Calculated properties

## monoclinic Na2HgNiF6 (sodium mercury nickel fluoride) [No. 14]
r2SCAN+U results
magnitude of the Ni spin magnetic moment with spin-orbit coupling: 1.74 Bohr magnetons

## orthorhombic Sc-Pt-In compound ScPt2In [No. 63]
DFT-r2SCAN results
3d-projected electron count per Sc site in the occupied bands: 1.7
scandium 3d band centre (filled states only, Fermi level at zero): -2.87 eV
5d-projected electron count per Pt site in the occupied bands: 9.1
platinum 5d band centre (filled states only, Fermi level at zero): -3.31 eV
5s-projected electron count per In site in the occupied bands: 1.2
indium 5s band centre (filled states only, Fermi level at zero): -5.78 eV

## (110) cubic U-Mn compound UMn surface [No. 227]
DFT-r2SCAN results
work function φ: 3.88 eV

## Tl3LaO6 [P21/m]
r2SCAN shifted to the HSE06 gap results
long-wavelength refractive index: 2.45
high-frequency dielectric constant ε∞: 6.02
refractive index at a wavelength of 589 nm: 2.70
static electronic birefringence: 0.094
refractive-index anisotropy at 589 nm: 0.173
photon energy hν at the 1 per micron onset of direct absorption: 1.49 eV

## orthorhombic TiVO4 (titanium vanadium oxide) [No. 30], neutral vanadium vacancy, 24-atom cell, from the pure elements
DFT-r2SCAN results
defect formation enthalpy ΔHf: 7.81 eV

## W6Ni7 [R-3m]
MEAM (force field) results
wavenumber of the lowest-lying optical phonon at the Brillouin zone centre (negative if imaginary): 168.5 1/cm

## TaMoReSe6 (tantalum molybdenum rhenium selenide), Br substituting for Se (next to 1 Mo and 2 Re) in a sheet, 1 in 18
DFT (LDA) results
remark: doubtful
VBM depth below vacuum: 4.40 eV

## (11-20) 1T-PdSe2 surface, 9.4 Å film
DFT-r2SCAN results
work function φ: 5.00 eV
measured: PdSe2 (puckered pentagonal layered, Pbca): work function 4.88 eV (film, 20 layers, Kelvin probe force microscopy)

## tetragonal Zr-Pt-Al compound ZrPt6Al [No. 123]
DFT-r2SCAN results
Pt–Al nearest-neighbor distance: 2.76 Å
Pt–Pt nearest-neighbor distance: 2.76 Å
Zr–Pt nearest-neighbor distance: 2.81 Å

## trigonal Ca2Au6Ge (calcium gold germanide) [No. 164]
DFT-r2SCAN results
g(EF): 0.32 per eV per atom

## (130) orthorhombic CuYSrSe2S surface [No. 63], Cu termination above SrS
DFT-r2SCAN results
outward relaxation of surface Cu atoms relative to the slab center: -0.56 Å

## monoclinic Sc-Mg-Pd compound Sc3Mg2Pd2 [No. 12]
DFT-r2SCAN results
g(EF): 0.72 per eV per atom